Simulation summary

* Tl3NpSb2Te6 in No. 12: DFT-HSE06 calculated band gap 0.9 eV
* RbCl3 in No. 62: r2SCAN+rVV10 calculated band gap 2.9 eV
* Sc6C in No. 162: DFT-HSE06 calculated band gap 0.0 eV
* CuClF4 in No. 13: r2SCAN+rVV10 calculated band gap 0.6 eV
* La2Zn5Al3 in P-4m2, at 4.5 GPa: HISS+SOC calculated band gap 0.0 eV
* beta-RuP4 in P-1: DFT-HSE06 calculated band gap 1.9 eV [experimental value: band gap 0.64 eV (h, triclinic, powder, 400 to 550 K, thermal gap, twice the resistivity activation energy, resistivity vs temperature)]
* K3PaSe4 in No. 65: DFT-HSE06 calculated band gap 2.2 eV
* delafossite AuAlO2 in No. 166: DFT-r2SCAN calculated band gap 0.9 eV
* Cu2CdSnS2Te2 in No. 42, under 0.5 GPa pressure: HSE12s calculated band gap 0.6 eV
* MnF3 in No. 14: r2SCAN+U calculated band gap 0.9 eV
* HfSe5 in Cmcm: DFT-HSE06 calculated band gap 0.0 eV
* AgCuPtF6 in No. 102: DFT-HSE06 calculated band gap 1.3 eV
* TlAgMoO5 in No. 15: DFT-r2SCAN calculated band gap 1.4 eV
* Fe5NiGa2 in I4/mmm: vdW-DF-cx calculated band gap 0.0 eV
* Ba4Lu6O13 in Iba2: DD-r2SCANH with spin-orbit coupling calculated band gap 4.8 eV
* Cs2Se3 in No. 36: GW (G0W0 from r2SCAN) calculated band gap 2.3 eV
* NaPtPaSe3 in No. 63: DFT-HSE06 calculated band gap 1.2 eV
* Sc3Ga2Al2N7 in R3m, +2.4% uniaxial strain along [11-20], other dimensions held: r2SCAN0 calculated band gap 2.8 eV
* RbTaO3 in No. 148: DFT-r2SCAN calculated band gap 5.0 eV
* BaTiS3 in No. 65, using the BaHfS3 cell parameters: DFT-HSE06 calculated band gap 0.7 eV [experimental value: unstrained BaTiS3 (hexagonal room-temperature phase, P63cm): band gap 0.3 eV (300 K, scanning tunnelling spectroscopy)]
* La2AuGe in No. 38, using the La2RhGe cell parameters: HISS calculated band gap 0.0 eV
* Sc4AsSb2Bi in P2/m, -2.4% biaxial strain in the (001) plane: r2SCAN+rVV10+SOC calculated band gap 0.0 eV
* CrTi2NbN4 in No. 160: PBEsol+DMFT calculated band gap 0.0 eV
* MgScInI6 in No. 149: DFT-HSE06 calculated band gap 2.3 eV